r2SCAN predicts that CaB4O7 in Pmn21 has a largest Pockels coefficient of 1.25 pm/V, a largest n3r of 6.56 pm/V and a largest n3r over the permittivity along the field of 0.64 pm/V.
HSE06 gives a (11-20)-oriented film of Mg3Pd (t ≈ 12 Å, outermost Mg atoms replaced with Au) (remark: doubtful) a density of states within about 0.2 eV of the Fermi level of 0.307 states/eV per atom.
PBE predicts that chalcopyrite ZnGeP2 in I-42d has a bulk modulus of 74 GPa. When it is measured, the bulk modulus is 79 GPa (energy-dispersive x-ray diffraction in a diamond anvil cell).
r2SCAN predicts that Al2CS in I-42d has an elastic constant (C11) of 186 GPa, an elastic constant (C12) of 85.0 GPa, an elastic constant (C13) of 91.0 GPa, an elastic constant (C33) of 182 GPa, an elastic constant (C44) of 104 GPa and an elastic constant (C66) of 93.6 GPa.